First-principles data

Calculations on delta-HAlO2 (space group #31) with PBEsol yield a lowest optical phonon at the zone centre (negative if imaginary) of 267.1 cm⁻¹, a mean linear thermal expansion coefficient at 300 K of 6.619 10⁻⁶/K, a mean Grüneisen parameter at 300 K of 1.181, a heat capacity at constant pressure at 300 K of 51.52 J/(mol K) and an entropy at 298.15 K of 32.968 J/(mol K). Experimentally, HAlO2 (Pnma) has a linear thermal expansion coefficient of 9.03 10⁻⁶/K (along c, 300 K, XRD by Sugiura et al.). Experimentally, HAlO2 (diaspore, Pnma) has a heat capacity of 53.1 J/(mol K) (298.15 K) and a standard entropy of 35.33 J/(mol K) (298 K, low-temperature heat capacity).

With PBEsol, we obtain for α-NiS (space group P63/mmc) a lowest optical phonon at the zone centre (negative if imaginary) of 94.15 cm⁻¹, a mean linear thermal expansion coefficient at 300 K of 14.10 10⁻⁶/K, a thermal expansion coefficient across the c axis at 300 K of 14.02 10⁻⁶/K, a thermal expansion coefficient along the c axis at 300 K of 14.27 10⁻⁶/K, a mean Grüneisen parameter at 300 K of 2.204 and a heat capacity at constant pressure at 300 K of 48.34 J/(mol K). Experiment gives NiS (R3m) a linear thermal expansion coefficient of 14.5 10⁻⁶/K (295 K). Experiment gives NiS (γ, R3m) a heat capacity of 47.1 J/(mol K) (298.15 K).

Calculations on HfMo2 (space group #227) with PBEsol yield a lowest optical phonon at the zone centre (negative if imaginary) of 140.1 cm⁻¹, a mean linear thermal expansion coefficient at 300 K of 5.098 10⁻⁶/K, a mean Grüneisen parameter at 300 K of 1.433, a heat capacity at constant pressure at 300 K of 72.18 J/(mol K) and an entropy at 298.15 K of 99.42 J/(mol K).

With PBEsol, we obtain for Ga2AlP2Sb (space group #156) a lowest optical phonon at the zone centre (negative if imaginary) of 50.62 cm⁻¹, a mean linear thermal expansion coefficient at 300 K of 4.391 10⁻⁶/K, a thermal expansion coefficient across the c axis at 300 K of 4.305 10⁻⁶/K, a thermal expansion coefficient along the c axis at 300 K of 4.563 10⁻⁶/K, a mean Grüneisen parameter at 300 K of 0.573 and a heat capacity at constant pressure at 300 K of 134.04 J/(mol K).

With PBEsol, we obtain for SnZrSe4 (space group #82) a lowest optical phonon at the zone centre (negative if imaginary) of 36.74 cm⁻¹, a mean linear thermal expansion coefficient at 300 K of 17.20 10⁻⁶/K, a mean Grüneisen parameter at 300 K of 0.484, a heat capacity at constant pressure at 300 K of 143.88 J/(mol K) and an entropy at 298.15 K of 270.12 J/(mol K).

With PET-OMAD-S (machine-learned potential), we obtain for pyrite-type ruthenium ditelluride (RuTe2) a lowest optical phonon at the zone centre (negative if imaginary) of 90.94 cm⁻¹, a mean linear thermal expansion coefficient at 300 K of 7.421 10⁻⁶/K, a mean Grüneisen parameter at 300 K of 1.393, a heat capacity at constant pressure at 300 K of 71.55 J/(mol K) and an entropy at 298.15 K of 99.66 J/(mol K). In the lab, it shows a heat capacity of 72.42 J/(mol K) (powder, 298.15 K, adiabatic calorimetry) and a standard entropy of 94.95 J/(mol K) (powder, 298.15 K, adiabatic calorimetry).

With PBEsol, we obtain for akimotoite (MgSiO3) (space group R-3) a lowest optical phonon at the zone centre (negative if imaginary) of 282.5 cm⁻¹, a mean linear thermal expansion coefficient at 300 K of 6.562 10⁻⁶/K, a thermal expansion coefficient across the c axis at 300 K of 5.618 10⁻⁶/K, a thermal expansion coefficient along the c axis at 300 K of 8.449 10⁻⁶/K, a mean Grüneisen parameter at 300 K of 1.308 and a heat capacity at constant pressure at 300 K of 80.50 J/(mol K). As measured, MgSiO3 (R-3) has a linear thermal expansion coefficient of 8.13 10⁻⁶/K (298 to 876 K, X-ray cell volumes), a linear thermal expansion coefficient of 10 10⁻⁶/K (ilmenite, along c, 298 to 876 K) and a heat capacity of 77 J/(mol K) (300 K, smoothed fit to three published calorimetric data sets). As measured, MgSiO3 (orthorhombic) has a Grüneisen parameter of 0.926 (298 K, from measured expansion, bulk modulus and heat capacity).

Calculations on NbTiMo2 (space group #65) with PBEsol yield a lowest optical phonon at the zone centre (negative if imaginary) of 94.20 cm⁻¹, a mean linear thermal expansion coefficient at 300 K of 6.526 10⁻⁶/K, a mean Grüneisen parameter at 300 K of 1.641, a heat capacity at constant pressure at 300 K of 96.60 J/(mol K) and an entropy at 298.15 K of 119.80 J/(mol K).

With PET-OMAD-S (machine-learned potential), we obtain for Si2P2O (space group #36) a lowest optical phonon at the zone centre (negative if imaginary) of 102.8 cm⁻¹, a mean linear thermal expansion coefficient at 300 K of -1.874 10⁻⁶/K, a mean Grüneisen parameter at 300 K of -0.074, a heat capacity at constant pressure at 300 K of 94.90 J/(mol K) and an entropy at 298.15 K of 96.15 J/(mol K).

With PBEsol, we obtain for ferroelectric lithium metaniobate (LiNbO3) (at 16 GPa) a lowest optical phonon at the zone centre (negative if imaginary) of 181.1 cm⁻¹, a mean linear thermal expansion coefficient at 300 K of 6.330 10⁻⁶/K, a mean Grüneisen parameter at 300 K of 1.092, a heat capacity at constant pressure at 300 K of 89.00 J/(mol K) and an entropy at 298.15 K of 75.20 J/(mol K). When LiNbO3 (R3c) at ambient pressure is measured, the linear thermal expansion coefficient is 11.1 10⁻⁶/K (polycrystal, 293 K) and the heat capacity is 94.5 J/(mol K) (300 K). When LiNbO3 (hexagonal, R3c) at ambient pressure is measured, the standard entropy is 85.4 J/(mol K) (298 K).

With PET-OMAD-S (machine-learned potential), we obtain for Na2AuSn (space group F-43m) a lowest optical phonon at the zone centre (negative if imaginary) of 69.18 cm⁻¹, a mean linear thermal expansion coefficient at 300 K of 36.56 10⁻⁶/K, a mean Grüneisen parameter at 300 K of 2.505, a heat capacity at constant pressure at 300 K of 104.16 J/(mol K) and an entropy at 298.15 K of 175.36 J/(mol K).

With PET-OMAD-S (machine-learned potential), we obtain for half-Heusler titanium cobalt antimonide (TiCoSb) a lowest optical phonon at the zone centre (negative if imaginary) of 231.7 cm⁻¹, a mean linear thermal expansion coefficient at 300 K of 8.704 10⁻⁶/K, a mean Grüneisen parameter at 300 K of 1.655, a heat capacity at constant pressure at 300 K of 69.69 J/(mol K) and an entropy at 298.15 K of 85.41 J/(mol K).

Calculations on delta′-niobium(III) nitride (NbN) with PBEsol yield a lowest optical phonon at the zone centre (negative if imaginary) of 176.6 cm⁻¹, a mean linear thermal expansion coefficient at 300 K of 4.721 10⁻⁶/K, a thermal expansion coefficient across the c axis at 300 K of 6.170 10⁻⁶/K, a thermal expansion coefficient along the c axis at 300 K of 1.824 10⁻⁶/K, a mean Grüneisen parameter at 300 K of 1.652 and a heat capacity at constant pressure at 300 K of 37.18 J/(mol K). In the lab, NbN (cubic, Fm-3m) shows a linear thermal expansion coefficient of 10.1 10⁻⁶/K (293 to 1273 K). In the lab, NbN (phase not stated) shows a linear thermal expansion coefficient of 10.1 10⁻⁶/K (293 to 543 K) and a heat capacity of 43.35 J/(mol K) (298 K).

With PET-OMAD-S (machine-learned potential), we obtain for AlB2-type tantalum diboride (TaB2) (space group #191) a lowest optical phonon at the zone centre (negative if imaginary) of 388.7 cm⁻¹, a mean linear thermal expansion coefficient at 300 K of 7.555 10⁻⁶/K, a thermal expansion coefficient across the c axis at 300 K of -3.174 10⁻⁶/K, a thermal expansion coefficient along the c axis at 300 K of 29.01 10⁻⁶/K, a mean Grüneisen parameter at 300 K of 1.965 and a heat capacity at constant pressure at 300 K of 50.91 J/(mol K). When TaB2 (P6/mmm) is measured, the linear thermal expansion coefficient is 8.2 10⁻⁶/K, the linear thermal expansion coefficient is 5.85 10⁻⁶/K (polycrystal, in the basal plane, 298 to 1023 K, high-temperature X-ray diffraction), the linear thermal expansion coefficient is 7.14 10⁻⁶/K (polycrystal, along c, 298 to 1023 K, high-temperature X-ray diffraction) and the heat capacity is 48.12 J/(mol K) (AlB2 type).

Calculations on BaMg2Sb2 (space group #164) with PBEsol yield a lowest optical phonon at the zone centre (negative if imaginary) of 69.93 cm⁻¹, a mean linear thermal expansion coefficient at 300 K of 13.35 10⁻⁶/K, a thermal expansion coefficient across the c axis at 300 K of 11.77 10⁻⁶/K, a thermal expansion coefficient along the c axis at 300 K of 16.53 10⁻⁶/K, a mean Grüneisen parameter at 300 K of 1.263 and a heat capacity at constant pressure at 300 K of 121.15 J/(mol K).

Calculations on RuCoSi2 (space group #123) with PBEsol yield a lowest optical phonon at the zone centre (negative if imaginary) of 133.3 cm⁻¹, a mean linear thermal expansion coefficient at 300 K of 10.52 10⁻⁶/K, a thermal expansion coefficient across the c axis at 300 K of 13.93 10⁻⁶/K, a thermal expansion coefficient along the c axis at 300 K of 3.718 10⁻⁶/K, a mean Grüneisen parameter at 300 K of 2.469 and a heat capacity at constant pressure at 300 K of 92.04 J/(mol K).

With PBEsol, we obtain for W2Al3 (space group #139) a lowest optical phonon at the zone centre (negative if imaginary) of 111.8 cm⁻¹, a mean linear thermal expansion coefficient at 300 K of 7.169 10⁻⁶/K, a mean Grüneisen parameter at 300 K of 1.412, a heat capacity at constant pressure at 300 K of 114.60 J/(mol K) and an entropy at 298.15 K of 138.95 J/(mol K).

With PBEsol, we obtain for Hf4CN3 (space group #221) a lowest optical phonon at the zone centre (negative if imaginary) of 153.4 cm⁻¹, a mean linear thermal expansion coefficient at 300 K of 5.844 10⁻⁶/K, a mean Grüneisen parameter at 300 K of 1.774, a heat capacity at constant pressure at 300 K of 157.36 J/(mol K) and an entropy at 298.15 K of 167.44 J/(mol K).

With PBEsol, we obtain for hcp Mg (space group P63/mmc) (at 1 GPa) a lowest optical phonon at the zone centre (negative if imaginary) of 130.4 cm⁻¹, a mean linear thermal expansion coefficient at 300 K of 21.02 10⁻⁶/K, a thermal expansion coefficient across the c axis at 300 K of 19.04 10⁻⁶/K, a mean Grüneisen parameter at 300 K of 1.478, a heat capacity at constant pressure at 300 K of 24.30 J/(mol K) and an entropy at 298.15 K of 30.64 J/(mol K). In the lab, Mg (P63/mmc) at ambient pressure shows a linear thermal expansion coefficient of 25.2 10⁻⁶/K (293 K, 99.8% Mg) and a standard entropy of 32.51 J/(mol K) (298 K). In the lab, Mg (hcp, P63/mmc) at ambient pressure shows a linear thermal expansion coefficient of 26.1 10⁻⁶/K (single crystal, in the basal plane, 293 to 373 K, direct dilatometry), a Grüneisen parameter of 1.55 (293 K) and a heat capacity of 25 J/(mol K) (293 to 373 K).

With PBEsol, we obtain for iridium(IV) oxide (IrO2) (space group #136) (at 6 GPa) a lowest optical phonon at the zone centre (negative if imaginary) of 158.1 cm⁻¹, a mean linear thermal expansion coefficient at 300 K of 2.122 10⁻⁶/K, a mean Grüneisen parameter at 300 K of 0.743, a heat capacity at constant pressure at 300 K of 51.75 J/(mol K) and an entropy at 298.15 K of 48.72 J/(mol K). In experiments on IrO2 (P42/mnm) at ambient pressure, the linear thermal expansion coefficient is 3.8 10⁻⁶/K (in the basal plane, 300 K) and the heat capacity is 57.3 J/(mol K) (298 K). In experiments on IrO2 (tetragonal, P42/mnm) at ambient pressure, the standard entropy is 51 J/(mol K) (298 K).

With PBEsol, we obtain for magnesium monosulfide (MgS) (space group #186) a lowest optical phonon at the zone centre (negative if imaginary) of 59.65 cm⁻¹, a mean linear thermal expansion coefficient at 300 K of 4.185 10⁻⁶/K, a mean Grüneisen parameter at 300 K of 0.454, a heat capacity at constant pressure at 300 K of 43.92 J/(mol K) and an entropy at 298.15 K of 51.98 J/(mol K). In the lab, MgS (Fm-3m) shows a heat capacity of 45.6 J/(mol K) (298 K) and a standard entropy of 50.33 J/(mol K) (298.15 K). In the lab, MgS (cubic, Fm-3m) shows a linear thermal expansion coefficient of 14.6 10⁻⁶/K.

Calculations on xenotime-type lutetium orthoarsenate (LuAsO4) with PET-OMAD-S (machine-learned potential) yield a lowest optical phonon at the zone centre (negative if imaginary) of 96.24 cm⁻¹, a mean linear thermal expansion coefficient at 300 K of -1.227 10⁻⁶/K, a mean Grüneisen parameter at 300 K of -0.174, a heat capacity at constant pressure at 300 K of 114.90 J/(mol K) and an entropy at 298.15 K of 133.26 J/(mol K).

Calculations on Heusler LuNi2Sn (space group #225) with PBEsol yield a lowest optical phonon at the zone centre (negative if imaginary) of 100.6 cm⁻¹, a mean linear thermal expansion coefficient at 300 K of 14.72 10⁻⁶/K, a mean Grüneisen parameter at 300 K of 2.284, a heat capacity at constant pressure at 300 K of 101.24 J/(mol K) and an entropy at 298.15 K of 158.92 J/(mol K).

Calculations on CdSnF6 (space group #148) with PET-OMAD-S (machine-learned potential) yield a lowest optical phonon at the zone centre (negative if imaginary) of 93.16 cm⁻¹, a mean linear thermal expansion coefficient at 300 K of 43.38 10⁻⁶/K, a mean Grüneisen parameter at 300 K of 0.664, a heat capacity at constant pressure at 300 K of 175.52 J/(mol K) and an entropy at 298.15 K of 229.28 J/(mol K).